Simulation summary

PbMo₆Se₈ (#148) by PBEsol+DMFT at 600 K with a fixed double counting → percentage of magnetic-ion-derived states at the poorer edge of the DMFT gap Eg, reported as 0 if Eg is zero or set by a wide band 0.00 %
Na2SnGe2O6(OH)2 (P-1) by r2SCAN + SOC → VB spin splitting 0.00 meV, valence-band spin-splitting coefficient α 0.00 eV Å, spin splitting of the conduction band 0.00 meV, SOC-induced spin-splitting parameter α (conduction band) 0.00 eV Å
MgPd2In (P4/mmm) by r2SCAN → principal component of the electric field gradient at the magnesium site 0.35 ×10²¹ V/m², EFG asymmetry parameter η at the Mg site 0.00, magnitude of e²qQ/h at the Mg site 1.68 MHz, position of the highest-frequency peak in the magnesium NQR spectrum 0.505 MHz, principal component of the electric field gradient at the palladium site -1.14 ×10²¹ V/m², EFG asymmetry parameter η at the Pd site 0.00
CaPb₂SnSe₄ (#123) by r2SCAN+rVV10 → cell volume per atom 27.9 A^3/atom
Ta₄Co₅(100) surface (#139), 8.0 Å slab by MVS → density of states N(E) averaged over approximately EF ± 0.2 eV 0.905 states/eV per atom
In₂Ga₂AsSb₃ (#166), -0.75% uniaxial deformation along [0001] by r2SCAN-L → cell volume per atom 24.9 A^3/atom
LaNi₂Zn₅(010) surface (#71), 3.6 Å slab by BLYP → workfunction 2.51 eV
TlCd₂MnBr₈ (#2) by r2SCAN+U+rVV10 shifted to the HSE06 gap → static index of refraction (electronic only) 2.57, electronic dielectric constant 6.59, n at 589 nm 1.60, birefringence in the long-wavelength limit 0.820, optical birefringence at 589 nm 0.695, energy at which direct absorption first reaches 1 per micrometre 0.84 eV
YVSe₄ (#2) by r2SCAN + SOC → VB spin splitting 0.00 meV, valence-band spin-splitting coefficient α 0.00 eV Å, spin splitting of the conduction band 0.00 meV, SOC-induced spin-splitting parameter α (conduction band) 0.00 eV Å
Ca3Ir2Ge4 (C2/m) by r2SCAN → resistivity–mean free path product along the worst axis 32.9 ×10⁻¹⁶ Ω m²
Ag₆SiO₄(SeO₄) (#141), nitrogen substitutional on oxygen, 16h site at (0, 0.06, 0.82), in equilibrium with the host's decomposition products by r2SCAN with HSE06 band edges → formation energy (charge -1, Fermi level at VBM) 5.26 eV
half-Heusler TiNiSi by r2SCAN → distance to the convex hull 47 meV atom⁻¹, energy of cohesion 5.49 eV atom⁻¹, density 5.26 g cm⁻³
TiAu₄Al₃ (#123) by HSE06 → density of states N(E) averaged over approximately EF ± 0.2 eV 0.238 states/eV per atom, Hill-averaged shear modulus GH 33.30 GPa, Young's modulus E in the Hill approximation 92.73 GPa, C11 220.8 GPa, C12 92.06 GPa, C13 118.6 GPa
Hf₂NbRu₃ (#123) by r2SCAN → magnitude of e²qQ/h at the Nb site 4.51 MHz, position of the highest-frequency peak in the niobium NQR spectrum 0.752 MHz
beta-ThNi₂P₂ by PBEsol+DMFT at 600 K with a fixed double counting, paramagnetic → DMFT-calculated electronic gap of the paramagnet 0.0 eV, correlation-induced mass enhancement calculated with DMFT 1.16, Sommerfeld parameter γ per f.u. in dynamical mean-field theory (DMFT) 6.7 mJ/(mol K²), max. local √⟨m_z²⟩ (DMFT) 1.02 Bohr magnetons, largest long-time local moment (z component, paramagnetic DMFT) 0.10 Bohr magnetons
YZrRu (#189) by r2SCAN → wavelength at the reflectance minimum 690 nm, reflectivity at the dip 51 %
YZr₂Ir₂In₃ (#38) by r2SCAN → reflectivity at 450 nm 51 %, reflectivity at 550 nm 54 %, reflectivity at 633 nm 55 %, reflectivity at 650 nm 55 %
LaNiRuGe₂ (#119) by HSE06 → incompressibility 123 GPa
Ag₂MgSnS₄ (#111) by HSE06 → calculated minimum direct band gap 1.59 eV, calculated Eg (with SOC) 1.58 eV
V2O3(SeO4)2 (C2/c) by r2SCAN → electron Fröhlich parameter αe 3.85, polaronic binding energy of a conduction electron 290 meV, hole Fröhlich coupling constant 5.96, average ħω_LO 72 meV
Li₂C₅O₅·2H₂O (#15) by r2SCAN+rVV10 → principal component of the electric field gradient at the lithium site 0.047 ×10²¹ V/m², EFG asymmetry parameter η at the Li site 0.62, magnitude of e²qQ/h at the Li site 0.045 MHz, position of the highest-frequency peak in the lithium NQR spectrum 0.024 MHz
SrI₂ (#62) by r2SCAN+rVV10 → Pugh ratio (K/G) 2.04, speed of sound (longitudinal) 2.66 km/s, transverse speed of sound 1.45 km/s, mean sound speed 1.61 km/s, Debye temperature θD 138 K, amorphous limit of the lattice thermal conductivity 0.25 W/mK
LiO₂Cl (#138) by rev-vdW-DF2 → incompressibility 22 GPa
α-Li₃N(101̄0)/tetragonal BaMoO₄(112) interface by r2SCAN+rVV10 with HSE06 band edges → valence-band edge of Li₃N above that of BaMoO₄ 4.27 eV, conduction-band edge of Li₃N above that of BaMoO₄ 0.751 eV
K₃La(AsO₄)₂ (#4) by r2SCAN → me* (DOS) 0.52 m_0, effective density of states in the conduction band at 300 K 9.5e+18 cm⁻³, energy of the next conduction band above the lowest one 0.59 eV, mh* 13 m_0, effective hole mass for density of states calculations 17 m_0, effective density of states in the valence band at 300 K 1.7e+21 cm⁻³
C₅H₅N₃O (#2), 4 GPa by rVV10 → cell volume per atom 8.0 A^3/atom; vs experiment: C5H5N3O (P-1) at ambient pressure: volume = 9.55 Å³/atom (10 K, diffraction)
C₂₆H₃₄N₂O₄ (#2) by r2SCAN+rVV10 shifted to the HSE06 gap → energy at which direct absorption first reaches 1 per micrometre 2.97 eV, calculated excess of the optical onset over the energy gap 0.03 eV, energy at which direct absorption first reaches 10 per micrometre 2.98 eV, direct absorption coefficient at 589 nm 0.00 per μm, theoretical maximum power conversion efficiency of a 0.5 μm thick solar cell from direct absorption 4.8 %
pyrite-type PdSb₂(111)/rhombohedral RbLuSe₂(101̄4) interface by r2SCAN+rVV10 → shortest film–substrate distance 2.48 Å
Zr2CoNi3Si4 (P-4m2) by r2SCAN → magnitude of e²qQ/h at the Co site 23.9 MHz, position of the highest-frequency peak in the cobalt NQR spectrum 5.11 MHz
Ca₃Pd₂Ag (#65) by r2SCAN → avg. Bader charge (Ca) 1.34 e, avg. Bader charge (Pd) -1.46 e, avg. Bader charge (Ag) -1.09 e
LaMg₃Zn₃ (#176) by r2SCAN → principal component of the electric field gradient at the lanthanum site -7.32 ×10²¹ V/m², EFG asymmetry parameter η at the La site 0.00, magnitude of e²qQ/h at the La site 36.5 MHz, position of the highest-frequency peak in the lanthanum NQR spectrum 7.81 MHz, principal component of the electric field gradient at the magnesium site -0.58 ×10²¹ V/m², EFG asymmetry parameter η at the Mg site 0.56
Hf₂NbC₃ (#164) by r2SCAN → shear elastic modulus 208 GPa, Young's modulus 496 GPa